Computed values

NbV2Al [Fm-3m] | r2SCAN | mean Bader basin volume (Nb) 18.7 Å³ | mean Bader basin volume (V) 14.0 Å³ | mean Bader basin volume (Al) 15.3 Å³
La3Au2Zn [Cmmm] | r2SCAN | width of hyperbolic range 0.00 eV | mean interband ε2 from 800 to 2500 nm 33
Mn2CrSe4 [P1] | r2SCAN | mean Bader charge (Mn) 1.07 e | mean Bader charge (Cr) 1.11 e | mean Bader charge (Se) -0.81 e
Cs3SbS4 [Pnma] | r2SCAN+rVV10 | mean on site force constant (Cs) 29 N/m | mean on site force constant (Sb) 315 N/m | mean on site force constant (S) 99 N/m
bct In(101)/tetragonal AgAlS2(101) contact | r2SCAN+rVV10 with HSE06 band edges (remark: this method failed a lab check: a barrier's change between two metals on one substrate) | electron barrier 1.56 eV | hole barrier 1.64 eV
In2GaBNP3 [P1], +2% biaxial strain parallel to (010) | r2SCAN | theoretical band gap 0.40 eV
Ni2CuIn [I-4m2], V_{Ni}[0] center (site 2 of 2), 32-atom supercell, referenced to the pure elements | r2SCAN | defect formation energy 0.44 eV
VFeRu2 [Fm-3m] | r2SCAN | states at the Fermi level 0.29 per eV per atom
film of Sr(001) on La2SiO5(−101) (X1 oxyorthosilicate structure) | r2SCAN+rVV10 (remark: this method failed its lab check) | work of separation 0.76 J/m² | work of adhesion (at most twice the metal's surface energy) 0.76 J/m² | contact angle 36 degrees
Nb2IrAl3 [P63/mmc] | PBEsol | energy of formation -0.62 eV/atom
TaCoCu4 [F-43m] | PBEsol+DMFT | largest lasting moment of a d shell in the paramagnet 0.267 μB | largest instantaneous moment of a d shell 1.480 μB | mass enhancement of the quasiparticles 1.251
1L-ScOBr/1L-In2Se3-oct | HSE06 with r2SCAN's spin-orbit shift | theoretical lower sheet's gap 1.50 eV | theoretical upper sheet's gap 4.83 eV
RbSmP4O12 [C2/c] | r2SCAN | field gradient Vzz (Rb) -2.97 ×10²¹ V/m² | field gradient's asymmetry (Rb) 0.70 | quadrupole coupling size (Rb) 9.58 MHz | highest NQR line (Rb) 5.17 MHz
Tl-1212 TlSr2YCu2O7 | r2SCAN | mean electron mass 1.10 m_e
Na(C2H5O2N)(NO3) [Cc], electrons | HSE06 with spin–orbit coupling | highest power factor over relaxation time (300 K) 7.5 ×10¹⁰ W/(m K² s) | highest power factor over relaxation time (600 K) 10 ×10¹⁰ W/(m K² s) | highest power factor over relaxation time (900 K) 9.7 ×10¹⁰ W/(m K² s)
InAlAs2(11-20) surface [P3m1], d_slab = 16.6 Å | HSE06 | surface electron affinity 3.68 eV
A-type La2O3, Mo_{La} center | HSE06 | transition level above valence band (+1/-1) 3.84 eV | transition level below conduction band (+1/-1) 1.44 eV | transition level above valence band (-1/-2) 4.04 eV | transition level below conduction band (-1/-2) 1.24 eV
LiCePo2 [R-3m] | r2SCAN+rVV10 | electrons per atom (filled shells, Ce 5d) 1.8 | band centre from the valence band top (filled shells, Ce 5d) -2.37 eV | electrons per atom (filled shells, Ce 4f) 1.2 | band centre from the valence band top (filled shells, Ce 4f) -0.13 eV | electrons per atom (filled shells, Po 6p) 4.7 | band centre from the valence band top (filled shells, Po 6p) -2.02 eV
Cs2RbPO4 [Imm2] | HSE06 | theoretical band gap 4.75 eV
NbAgCo4 [F-43m] | HSE06 (remark: doubtful) | volume 13.8 Å³/atom
Nb6Cr [C2/m], +1% uniaxial strain along [100], other dimensions held | r2SCAN | lowest optical phonon at the zone centre (negative if imaginary) 88.90 cm⁻¹
CuAg2SbTe4 [Cmmm] | HSE06 | energy of formation -0.04 eV/atom
CdAlSbTe [R3m], V_{Al} center | r2SCAN+rVV10 with HSE06 band edges (remark: further charges may be stable) | transition level above valence band (+1/-2) 0.61 eV | transition level below conduction band (+1/-2) 1.17 eV | transition level above valence band (-2/-3) 1.16 eV | transition level below conduction band (-2/-3) 0.62 eV
monoclinic Cu2GeS3 | r2SCAN | band gap's slope at 300 K (by vibrations at a fixed lattice) -0.12 meV/K | band gap's zero point shift (by vibrations at a fixed lattice) -44 meV | band gap's shift at 300 K (by vibrations at a fixed lattice) -61 meV
FePt6Hg [P4/mmm] | PBEsol | density 19.50 g/cm³ | mean distance to the nearest neighbour 2.716 Å | lattice constant a 3.930 Å | lattice constant c 7.869 Å | mean distance from the Hg site to its 12 nearest neighbours 2.838 Å
Y5Co2Au [I4/mcm] | r2SCAN | theoretical band gap 0.00 eV
MnS2 [P-3m1] | BEEF-vdW | volume 20.0 Å³/atom; vs observed: MnS2 (Pa-3): volume 18.76 Å³/atom (diffraction)
Ba2Ca2As2O [I4/mmm], at 300 kelvin | r2SCAN+rVV10 | lattice thermal conductivity 3.7 W/(m K) | isotopically pure lattice thermal conductivity 3.7 W/(m K) | lattice thermal conductivity in 100 nm grains 2.4 W/(m K) | lattice thermal diffusivity 2.5 mm²/s | isochoric heat capacity 1.47 MJ/(m³ K) | heat capacity weighted anharmonic linewidth percent of frequency 1.8
MgNi2IrC [P4/mmm] | r2SCAN | field gradient Vzz (Mg) 1.27 ×10²¹ V/m² | field gradient's asymmetry (Mg) 0.00 | quadrupole coupling size (Mg) 6.11 MHz | highest NQR line (Mg) 1.83 MHz | field gradient Vzz (Ni) -5.97 ×10²¹ V/m² | field gradient's asymmetry (Ni) 0.47
HgRhTeO6 [C2/c] | r2SCAN | net moment 0.11 μB/atom
Co3RuGa4 [Pmmm] | r2SCAN | volume 12.2 Å³/atom
CaO6I2 [C2/c] | r2SCAN | volume 15.7 Å³/atom; vs observed: CaO6I2 (P21/c): volume 15.66 Å³/atom (diffraction)